First-principles data

We ran HSE06 on OS<sub>2</sub>SrZn<sub>2</sub> (Pmn2<sub>1</sub>, no. 31) and found that its volume is 19.9 Å³/atom.
We ran r2SCAN+rVV10 on F<sub>3</sub>Ra<sub>2</sub>SbTe<sub>2</sub> (Aem2, no. 39) and found that its energy of formation is -2.58 eV/atom.
When CaSe<sub>4</sub>SnSr<sub>2</sub> (Cm, no. 8) is calculated with r2SCAN, the volume is 29.4 Å³/atom.
When TeO3 (P6322) is calculated with r2SCAN+rVV10, the volume is 10.8 Å³/atom. In experiments on TeO3 (R-3c), the volume is 11.27 Å³/atom (diffraction).
When OOsPPa (P4/nmm, no. 129) is calculated with r2SCAN, the density is 12.88 g/cm³, the energy above competing phases is -90 meV/atom and the cohesive energy is 7.14 eV/atom.
When H<sub>6</sub>K<sub>4</sub>Pt (R-3m, no. 166) is calculated with r2SCAN, the density is 2.09 g/cm³, the cohesive energy is 2.45 eV/atom and the states at Fermi level is 0.173 per eV per atom.
We ran r2SCAN+U fit to orders on KNiCoF6 (P42/mmc) (transition: Néel) and found that its Curie-Weiss temperature by the fit to orders is -564 K, its magnon bandwidth by the fit to orders is 111 meV and its magnon speed by the fit to orders is 30.7 km/s.
We ran MEAM (force field) on the (111) surface of VPt3 (Pm-3m) (4.5 Å film) and found that its surface energy is 1.88 J/m2.
When Ni2V2N (P4/mmm) is calculated with PBEsol, the density of states within about 0.2 eV of the Fermi level is 1.090 states/eV per atom.
When the ordered Sn<sub>0.5</sub>Si<sub>0.5</sub>O<sub>2</sub> (100) surface (Pmn2<sub>1</sub>, no. 31) (5.9 Å film) is calculated with TPSS, the calculated band gap is 1.59 eV.
When O<sub>24</sub>Pr<sub>4</sub>Rh<sub>7</sub>Sc<sub>5</sub> (P-1, no. 2) is calculated with r2SCAN (remark: 4f moments left out), the net moment is 0.00 μB/atom.
When IrO<sub>4</sub>Rb<sub>2</sub> (I4/mmm, no. 139) is calculated with r2SCAN, the density is 6.44 g/cm³, the cohesive energy is 4.03 eV/atom and the states at Fermi level is 0.35 per eV per atom.
When FeO<sub>6</sub>Sr<sub>2</sub>Ti (P4/mbm, no. 127) is calculated with r2SCAN, the density is 5.38 g/cm³, the energy above competing phases is 10 meV/atom, the cohesive energy is 5.86 eV/atom and the states at Fermi level is 0.09 per eV per atom.
When the point defect V<sub>Ni</sub><sup>×</sup> (16-fold site) in AuBe5-type HfNi<sub>5</sub> (24-atom cell, Ni-rich) is calculated with PET-OMat-S (machine-learned potential), the defect formation energy is 1.66 eV.
We ran PBEsol on ordered Hf<sub>0.25</sub>Ti<sub>0.75</sub>O<sub>2</sub> (P2, no. 3) and found that its energy of formation is -3.27 eV/atom.
We ran r2SCAN+rVV10 on I<sub>2</sub>P<sub>2</sub>Pt (P2<sub>1</sub>/c, no. 14) and found that its energy of formation is -0.39 eV/atom.
When Cl<sub>9</sub>Li<sub>3</sub>Lu<sub>2</sub> (P1, no. 1) is calculated with r2SCAN+rVV10, the density is 3.68 g/cm³, the energy above competing phases is 13 meV/atom and the cohesive energy is 4.24 eV/atom.
We ran PET-OMAD-S (machine-learned potential) on NbAl2 (I4/mmm) (at 6 GPa) and found that its lowest optical phonon at the zone centre (negative if imaginary) is 257.9 cm⁻¹.
We ran r2SCAN on NbO<sub>4</sub>Tb (C2/m, no. 12) and found that its volume is 15.4 Å³/atom. In the lab, NbO4Tb (C2/c) shows a volume of 12.99 Å³/atom (296 K, diffraction).
We ran PBEsol on GeMo<sub>3</sub> (Pm-3n, no. 223) (on the lattice of V3Ge) and found that its mean distance to the nearest neighbour is 2.421 Å and its mean distance from the Mo site to its 14 nearest neighbours is 2.733 Å.
We ran r2SCAN+rVV10 on AgBr<sub>3</sub>Zn (C222, no. 21) and found that its density is 4.78 g/cm³ and its cohesive energy is 2.61 eV/atom.
When Sn2CSi5 (Cmm2) is calculated with PBEsol, the energy of formation is 0.34 eV/atom.
When NaF3 (C2/m) is calculated with HSE06, the calculated least direct gap is 3.47 eV.
We ran PBEsol on CLi<sub>2</sub>N<sub>2</sub> (I4/mmm, no. 139) (+1% uniaxial strain along [001]) and found that its elastic constant C13 is 41.67 GPa, its elastic constant C33 is 145.0 GPa, its elastic constant C44 is 7.89 GPa, its energy relative to the unstrained cell is 0.326 meV/atom, its uniaxial stress, positive in tension is 1.021 GPa and its Poisson's ratio (Hill average) is 0.352.
When ordered Sr<sub>0.5</sub>Ca<sub>0.5</sub>S (P4/mmm, no. 123) is calculated with PET-OMAD-S (machine-learned potential), the bulk modulus is 56 GPa.
When CaF<sub>6</sub>Ra<sub>2</sub> (P-3, no. 147) is calculated with r2SCAN, the net moment is 0.00 μB/atom.
We ran r2SCAN on O<sub>3</sub>TaTl (P4mm, no. 99) and found that its net moment is 0.00 μB/atom.
When BeF<sub>4</sub>Mn (I4<sub>1</sub>/a, no. 88) is calculated with r2SCAN+U, the volume is 9.8 Å³/atom.
We ran r2SCAN+rVV10 on PbS<sub>2</sub>SeSn<sub>2</sub> (I4/mmm, no. 139) and found that its density is 6.28 g/cm³, its energy above competing phases is 81 meV/atom, its cohesive energy is 3.64 eV/atom and its states at Fermi level is 0.01 per eV per atom.
We ran r2SCAN on 4Hc-Se<sub>2</sub>Ta and found that its least plasma energy over polarisations is 0.56 eV, its share of sunlight that a flat surface absorbs is 69 %, its plasmonic quality −ε1/ε2 at 1550 nm is 0.88, its reflectance at 1550 nm is 73 %, its contrast of the reflectance between polarisations at 1550 nm is 14 points and its ratio of the second-greatest to the greatest of the three principal plasma energies is 1.
We ran LDA on Heusler AlCu<sub>2</sub>Hf (Fm-3m, no. 225) and found that its density of states within about 0.2 eV of the Fermi level is 0.292 states/eV per atom, its mean Fermi velocity is 7.786 10⁵ m/s, its shear modulus (Hill average) is 58.00 GPa, its Young's modulus (Hill average) is 155.5 GPa, its elastic constant C11 is 211.0 GPa and its elastic constant C12 is 138.2 GPa.
We ran PBEsol on B<sub>3</sub>InN<sub>4</sub> (P-43m, no. 215) and found that its calculated band gap is 3.36 eV.